Formula; Symmetry; Case; Theory; Remark; Result; experiment
AgTeSe4; P2/c; (110) surface plane, t_film = 7.9 Å; HSE06; -; workfunction 5.24 eV; -
CrTi2O5; P-1; (010) surface plane, top layer Cr2O2, then O, from the bulk band edges; r²SCAN+U; -; E_vac − E_CBM 3.12 eV; -
Ta2W3Mn; R-3m; fixed Ta2V3Mn cell; HSE06; -; DOS within ~0.2 eV of E_F 0.789 states/eV per atom; -
MnRh2O4; Fd-3m; -; r²SCAN+U and HSE06; -; "strongest infrared line wavenumber 514 1/cm; I_IR of the strongest band 2976 km/mol; total intensity of the IR-active modes 3723 km/mol; largest ω_LO among the polar modes 635 1/cm"; -
Ca3MgC8; Immm; -; PET-OMAD-S (machine-learned potential); doubtful: the cell and its end members may not have kept one structure; excess enthalpy over a mechanical mixture of P42/mnm MgC2 and P42/mnm CaC2 30.99 meV/atom; -
2H-tungsten(IV) sulfide; P63/mmc; complex formed by a W vacancy defect and W-site Re; HSE06; shallow levels aren't counted; q_max (most positive stable charge) 0 e; -
AgSnO(PO4); C2/c; Cl on O's site, site 4e at 0 0.08 0.25; r²SCAN with HSE06 band edges; further charges may be stable; "number of unpaired electrons (q = +1) 0.00; number of unpaired electrons (q = 0) 1"; -
SrMoSiO5; C2/c; -; r²SCAN+U; -; "shortest Si–O bond length 1.64 angstrom; shortest Mo–O bond length 1.91 angstrom; shortest Sr–O bond length 2.46 angstrom"; -
ZnTa2O6; Pbcn; -; HSE06; -; "computed E_g (direct) 4.78 eV; computed band gap in the presence of spin-orbit coupling 4.67 eV; mass per unit volume 8.50 g cm⁻³; energy above the lowest-energy combination of other phases -5 meV/atom"; band gap = 4.36 eV
Li7VAs4; C2/c; -; r2SCAN; -; ΔH_f -0.77 eV/atom; -
alforsite (barium chloride phosphate); -; -; an estimate of Ce³⁺'s light (PBEsol ΔSCF and a learned potential's force constants); -; "estimated ΔE_Stokes(Ce³⁺) 0.26 eV; estimated bandwidth of each component of the Ce³⁺ emission doublet at 300 K 203 meV"; -
Mg5Zn2Ga5; C2/m; -; r2SCAN; -; "ε_1 at 633 nm -18; absorptive part ε_2 of the complex permittivity for 633 nm light 27"; -
Ca5Si2N6; C2/m; (11-2) surface, ending in Ca over Ca2N2, from the bulk band edges; r2SCAN; -; E_vac − E_VBM 2.82 eV; -
Al3InN4; Pm-3m; -; HSE06; -; "optical absorption threshold at 10 per micron 5.365 eV; reflectance at 589 nm 15.70 %; real part of the complex refractive index at 589 nm 2.312; extinction coefficient κ (λ = 589 nm) 0.000; real part of the complex refractive index at 193 nm 3.054; extinction coefficient κ (λ = 193 nm) 0.377"; -
Zn3Be2S5; C2; (30-1) surface plane; r2SCAN; -; surface formation energy 0.58 J/m²; -
Y2In2SeS5; Cm; -; rVV10; -; effective mass of electrons 0.19 m_e; -